Computed values

monoclinic intermetallic TaMoAu in #11 by r2SCAN → quadrupole coupling size (Mo) 0.419 MHz, highest NQR line (Mo) 0.121 MHz
rhombohedral C2 O6 Pb1 in #148 by r2SCAN → density 4.80 g/cm³, energy above competing phases 96 meV/atom, cohesive energy 5.09 eV/atom
Ca3Mg2Sn4 in C2/m by r2SCAN → states at the Fermi level per eV per atom of its element (Ca 3d) 0.17, states at the Fermi level per eV per atom of its element (Sn 5s) 0.028, states at the Fermi level per eV per atom of its element (Sn 5p) 0.25
pyrargyrite Ag₃SbS₃ by r²SCAN+rVV10 → energy above hull 15 meV/atom, cohesive energy 3.27 eV/atom, density 5.86 g/cm³, formation energy with spin-orbit coupling -0.191 eV/atom; vs expt.: density 5.8506 g/cm³ (pyrargyrite, 299 K, X-ray density), formation enthalpy -141 kJ/mol, or -0.2088 eV/atom (powder, 298 K, EMF with solid electrolyte)
Mg2AuAg in Fm-3m, Cd substituting for Mg, 1 in 16 by r²SCAN+SOC (remark: doubtful: it includes the strain energy of another functional's geometry) → substitution energy 0.5 eV
beta-HgS by HSE06+D3 → calculated band gap 0.4 eV; vs expt.: HgS (F-43m): optical gap 0.54 eV (film, absorption edge from transmission and reflection)
monoclinic intermetallic V₂WPt₈ in #12 by r2SCAN → states at the Fermi level per eV per atom of its element (V 3d) 1.31, states at the Fermi level per eV per atom of its element (W 5d) 0.69, states at the Fermi level per eV per atom of its element (Pt 5d) 0.42
monoclinic C₉H₆Cu₃O₉ in #11 by r²SCAN+rVV10 → magnetisation 0.13 T
Hf3Ru2 in I4/mmm by r2SCAN → calculated band gap 0.0 eV
beta-Li₃TaO₄, Mn at the Li position, 8f site at (0.18, 0.38, 0.36), most favorable growth conditions for the defect by r²SCAN with HSE06 band edges → formation energy with Fermi level at valence band top (charge +3) -8.76 eV, formation energy with Fermi level at valence band top (charge +2) -6.57 eV, formation energy with Fermi level at valence band top (charge +1) -3.59 eV, formation energy with Fermi level at valence band top (charge 0) 1.41 eV, formation energy with Fermi level at valence band top (charge -1) 6.94 eV, formation energy with Fermi level at valence band top (charge -2) 12.87 eV
AgInTeS in Cc, Te vacancy by r²SCAN+rVV10 with HSE06 band edges → transition level above valence band (+2/0) 0.18 eV, transition level below conduction band (+2/0) 0.97 eV
tetragonal intermetallic TiTaNb₂Co₈ in #115, neutral Nb vacancy, 24-atom simulation cell, with respect to the elemental phases by r2SCAN (remark: doubtful) → formation energy 2.2 eV
orthorhombic intermetallic Sc₂Ir₃Al in #65 by r2SCAN → states at the Fermi level per eV per atom of its element (Sc 3d) 0.033, states at the Fermi level per eV per atom of its element (Ir 5d) 0.11, states at the Fermi level per eV per atom of its element (Al 3p) 0.037
Ca4BiTe2Br in I4/mmm, at 1.5 GPa by PBEsol0 → lowest optical phonon at the zone centre (negative if imaginary) 51.35 cm⁻¹
2D heterostructure PtSeS/ZrS₂ by r²SCAN+rVV10 with HSE06 band edges (remark: this method failed a lab check: barrier for holes) → hole barrier from the lower sheet into the upper -0.248 eV
cubic Ba₂ZrMnO₆ (barium zirconium manganese oxide) in #225 by HISS (remark: not the ground state) → volume 13 Å³ per atom
monoclinic As3 Bi1 P2 Y6 in #12 by r²SCAN+rVV10 → interband ε2 (3 eV) 10, interband ε2 (5 eV) 9.3
ThCr2Ge2 in I4/mmm by r2SCAN (remark: metallic, and in good metals electrons carry most of the heat) → bulk over shear modulus 1.73, longitudinal sound speed 4.76 km/s, transverse sound speed 2.72 km/s, mean sound speed 3.02 km/s, Debye temperature 337 K, minimum lattice thermal conductivity 0.80 W/(m K)
monoclinic BaMoN₃ (barium molybdenum nitride) in #12 by r²SCAN shifted to the HSE06 gap → calculated onset above band gap 0.04 eV, onset of direct absorption at 10 per μm 1.82 eV, efficiency of an ideal solar cell 0.5 μm thick by direct absorption 31.2 %
tetragonal YZn₂Ge (yttrium zinc germanide) in #123, (001) biaxial strain, ε = +0.8% by PET-OMAD-S (machine-learned potential) (remark: without LO-TO splitting) → highest zone-center phonon 221 cm⁻¹
trigonal CaInAlF₆ (calcium indium aluminum fluoride) in #149 by r2SCAN → bulk over shear modulus 4.02, longitudinal sound speed 3.81 km/s, transverse sound speed 1.65 km/s, mean sound speed 1.86 km/s, Debye temperature 216 K, minimum lattice thermal conductivity 0.60 W/(m K)
orthorhombic La1 N5 Si3 in #19, temp. 600 K by r2SCAN → median free path (heat carriers) 50 nm, median speed (heat carriers) 3.4 km/s, median lifetime (heat carriers) 13 ps
tetragonal intermetallic WFe₂Al in #123 by PBEsol → density of states within about 0.2 eV of the Fermi level 0.924 states/eV per atom, mean Fermi velocity 2.759 10⁵ m/s, shear modulus (Hill average) 116.3 GPa, Young's modulus (Hill average) 301.6 GPa, elastic constant C11 363.0 GPa, elastic constant C12 184.5 GPa
tetragonal intermetallic Ca₂Au₃Al₄Sn in #115 by r2SCAN → volume 21 Å³ per atom